Compound & Symmetry & Case & Method & Remark & Result & observed \\
\hline
ZnAlCu2Mg8 & P422, no. 89 & uniaxially strained by -1% along [001] & SevenNet-l3i5 (machine-learned potential) & - & lowest ω_opt(Γ) (< 0 if imaginary) 90.16 cm⁻¹ & - \\
CuAuAgSbTe4 & P222, no. 16 & at the lattice parameters of AgAuCuVTe4 & PET-MAD-S 1.6 (machine-learned potential) & - & lowest ω_opt(Γ) (< 0 if imaginary) -39.84 cm⁻¹ & - \\
niobium digermanide & Fddd, no. 70 & - & GGA-PBEsol & - & lowest ω_opt(Γ) (< 0 if imaginary) 99.90 cm⁻¹; e-ph coupling constant 0.573; electronic mean free path at room temperature 4.667 nm & NbGe2 (P6422): electron–phonon coupling constant 0.51 (single crystal, by McMillan's formula, inverted McMillan equation) \\
Co6Ti4ScLu & I4/mmm, no. 139 & 2.5 GPa & MACE-MPA-0 (machine-learned potential) & - & lowest ω_opt(Γ) (< 0 if imaginary) 76.93 cm⁻¹ & - \\
Zn2Fe5Cr & I4/mmm, no. 139 & - & r²SCAN & doubtful: it relaxed to a cell whose proportions differ from the given one's by over 8% & lowest ω_opt(Γ) (< 0 if imaginary) 109.4 cm⁻¹ & - \\
Cr2TaZrC4 & P2/m & - & GGA-PBEsol & not the ground state & lowest ω_opt(Γ) (< 0 if imaginary) -58.98 cm⁻¹ & - \\
Hg2Br3I & Cm & - & r2SCAN+D3(BJ) & - & lowest ω_opt(Γ) (< 0 if imaginary) 13.84 cm⁻¹ & - \\
InGa4PBi4 & R3m & - & PET-OMat-S (machine-learned potential) & - & lowest ω_opt(Γ) (< 0 if imaginary) 20.47 cm⁻¹ & - \\